Within r2SCAN, omega-Zr in P6/mmm is found to have a phonon entropy at 50 K of 3.9 J/(mol K), a phonon entropy at 100 K of 13.6 J/(mol K), a phonon entropy at 200 K of 28.2 J/(mol K), a phonon entropy at 298 K of 37.6 J/(mol K), a phonon entropy at 600 K of 54.7 J/(mol K) and a phonon entropy at 1000 K of 67.4 J/(mol K). In experiments on Zr (P63/mmc), the standard entropy is 39 J/(mol K) (298.15 K, evaluated compilation).

Zr3Si in P4_2/n was studied in r2SCAN, where its phonon entropy at 50 K equals 10.0 J/(mol K), its phonon entropy at 100 K equals 39.2 J/(mol K), its phonon entropy at 200 K equals 90.4 J/(mol K), its phonon entropy at 298 K equals 126.0 J/(mol K), its phonon entropy at 600 K equals 192.8 J/(mol K) and its phonon entropy at 1000 K equals 243.2 J/(mol K).

Ir2P in Fm-3m was studied in r2SCAN, where its phonon entropy at 50 K equals 9.3 J/(mol K), its phonon entropy at 100 K equals 29.7 J/(mol K), its phonon entropy at 200 K equals 65.7 J/(mol K), its phonon entropy at 298 K equals 91.5 J/(mol K), its phonon entropy at 600 K equals 141.0 J/(mol K) and its phonon entropy at 1000 K equals 178.5 J/(mol K).

Within r2SCAN, Sc6ReO12 in R-3 is found to have a phonon entropy at 50 K of 13 J/(mol K), a phonon entropy at 100 K of 65 J/(mol K), a phonon entropy at 200 K of 203 J/(mol K), a phonon entropy at 298 K of 331 J/(mol K), a phonon entropy at 600 K of 614 J/(mol K) and a phonon entropy at 1000 K of 844 J/(mol K).

fluorite-type CoF2 was studied in r2SCAN+U, where its phonon entropy at 50 K equals 3.3 J/(mol K), its phonon entropy at 100 K equals 15.6 J/(mol K), its phonon entropy at 200 K equals 44.7 J/(mol K), its phonon entropy at 298 K equals 68.4 J/(mol K), its phonon entropy at 600 K equals 116.4 J/(mol K) and its phonon entropy at 1000 K equals 153.6 J/(mol K). Experimentally, CoF2 (rutile, P42/mnm) has a standard entropy of 19.59 cal/(mol K) (298 K).

Within r2SCAN, Ba3SrRu2O9 in P-3m1 is found to have a phonon entropy at 50 K of 39 J/(mol K), a phonon entropy at 100 K of 122 J/(mol K), a phonon entropy at 200 K of 268 J/(mol K), a phonon entropy at 298 K of 382 J/(mol K), a phonon entropy at 600 K of 616 J/(mol K) and a phonon entropy at 1000 K of 801 J/(mol K).

BaPtAs in P2_13 was studied in r2SCAN+rVV10, where its phonon entropy at 50 K equals 23.1 J/(mol K), its phonon entropy at 100 K equals 56.4 J/(mol K), its phonon entropy at 200 K equals 101.1 J/(mol K), its phonon entropy at 298 K equals 129.6 J/(mol K), its phonon entropy at 600 K equals 180.9 J/(mol K) and its phonon entropy at 1000 K equals 219.0 J/(mol K).

Within r2SCAN+rVV10, BaCuInSe3 in Cmcm is found to have a phonon entropy at 50 K of 42.6 J/(mol K), a phonon entropy at 100 K of 109.8 J/(mol K), a phonon entropy at 200 K of 201.0 J/(mol K), a phonon entropy at 298 K of 258.0 J/(mol K), a phonon entropy at 600 K of 361.2 J/(mol K) and a phonon entropy at 1000 K of 437.4 J/(mol K).